First-principles data

compound  symmetry  case  functional  result  observed
rhombohedral PaIO$_6$  R$\bar{3}$, no. 148  -  DFT-PBEsol  magnetic moment per atom 0.00 μB/atom  -
MnRuAs  P-62m  transition: Curie  PBE linear response  paramagnetic Curie temperature θ$_p$ from linear-response theory 472 K  -
CuZnP2O7  C2  -  DFT-r2SCAN  formation energy -1.99 eV per atom  -
cubic NbRh$_3$  Pm$\bar{3}$m, no. 221  -  PET-MAD-S 1.6 (machine-learned potential)  G$_{Hill}$ 134.6 GPa; Hill-averaged Young's modulus 339.9 GPa; stiffness matrix element C11 368.5 GPa; stiffness matrix element C12 174.2 GPa; stiffness matrix element C44 167.4 GPa; Voigt-Reuss-Hill Poisson ratio ν$_{VRH}$ 0.263  -
rhombohedral PtSeS  R3m, no. 160  -  r2SCAN+rVV10  volume 21.2 Å^3/atom  -
rock-salt CaTe  Fm$\bar{3}$m, no. 225  -  r2SCAN+rVV10  pressure derivative of the average refractive index (dn/dP) 15.32 10⁻³ per GPa; largest stress-optical coefficient 9.59 per TPa; maximum acousto-optic figure of merit M$_2$ for longitudinal waves 10.46 10⁻¹⁵ s³/kg; max. Brillouin FOM (n⁷p²/ρv) 446 10⁻⁹ m² s/kg  -
GdCdTl  P63mc  -  DFT-r2SCAN  volume 25.9 Å^3/atom  -
ε-GaTe  -  two-dimensional structure, 3 layers  DFT (LDA)  cleaving energy 0.16 J/m²  -
Cs2CuP  Cmcm  -  DFT-r2SCAN  volume 33.0 Å^3/atom  -
tetragonal In$_3$AlS$_4$  I$\bar{4}$2m, no. 121  -  PET-OMat-S (machine-learned potential)  lowest optical phonon frequency at Γ (imaginary shown as negative) -47.17 cm^-1  -
rhombohedral AlSb  R$\bar{3}$m, no. 166  two-dimensional structure, 2 layers  PBE+D3(BJ)  cleaving energy 0.71 J/m²  -
inverse spinel MgGa$_2$O$_4$  Imma, no. 74  -  DFT-HSE06  calculated energy gap 4.55 eV  -
IrTcI4Cl2  C2/m, No. 12  -  r2SCAN+rVV10  formation energy -0.36 eV per atom  -
NbC  Cmcm  -  DFT-PBE  volume 12.4 Å^3/atom  NbC (Fm-3m): volume 11.16 Å³/atom (diffraction)
hexagonal BaGaSi  P$\bar{6}$m2, no. 187  -  DFT-r2SCAN  volumetric mass density 4.87 g/cc; E$_{coh}$ 3.74 eV per atom; density of states at the Fermi energy 0.40 per eV per atom  -
LiF  Fm-3m  -  PET-MAD-S 1.6 (machine-learned potential)  average lattice thermal conductivity at 300 K 14.14 W/(m K); lattice thermal conductivity (κ$_{xx}$ + κ$_{yy}$ + κ$_{zz}$)/3 at 300 K with one isotope per element 14.23 W/(m K)  thermal conductivity 10 W/(m K) (single crystal, 273 K)